Reported measurements

[measured] CdRe2H8C2S2N4O8 (P-1, Z = 2, 292 K, diffraction): volume of the unit cell = 688.9 Å³
[measured] PuF3 (LaF3 type (tysonite), P63/mmc, Z = 2): volume of the unit cell = 105.3 Å³
[measured] BaGa4 (I4/mmm, Z = 2, powder X-ray diffraction): volume of the unit cell = 224.7 Å³
[measured] Lu6FeSb2 (P-62m, Z = 1, diffraction): volume of the unit cell = 223.8 Å³
[measured] CaSb2O6 (P-31m, Z = 1, 294 K, diffraction): volume of the unit cell = 119.4 Å³
[measured] CaC6ON2H6Cl2 (Pc, 36 atoms per cell, 293 K, diffraction): volume of the unit cell = 485.8 Å³
[measured] Te4Mo3 (R-3, hexagonal axes, Z = 6, 293 K, diffraction): volume of the unit cell = 1048 Å³
[measured] SrRuO3 (orthorhombic perovskite (GdFeO3 type), Pnma, Z = 4, 300 K, Pbnm setting, x-ray and neutron diffraction): volume of the unit cell = 241.5 Å³
[measured] Li2Se (anti-fluorite, Fm-3m, 12 atoms per cell, 298 K): volume of the unit cell = 218.2 Å³
[measured] Li5Ca9B7O21F2 (P1, 44 atoms per cell, 296 K, diffraction): volume of the unit cell = 511.7 Å³
[measured] Y2Be2GeO7 (P-421m, 24 atoms per cell, diffraction): volume of the unit cell = 262.6 Å³
[measured] SrRu2As2 (ThCr2Si2-type tetragonal, I4/mmm, Z = 2, powder XRD): volume of the unit cell = 194.6 Å³
[measured] FeCu3S4 (I-42m, Z = 2, powder X-ray diffraction): volume of the unit cell = 289.4 Å³
[measured] FeCl3 (molysite, R-3, hexagonal axes, Z = 6): volume of the unit cell = 552.9 Å³
[measured] ZrCuSiAs (P4/nmm, Z = 2, powder X-ray diffraction): volume of the unit cell = 128.7 Å³
[measured] Gd(OH)3 (P63/m, 14 atoms per cell): volume of the unit cell = 126.6 Å³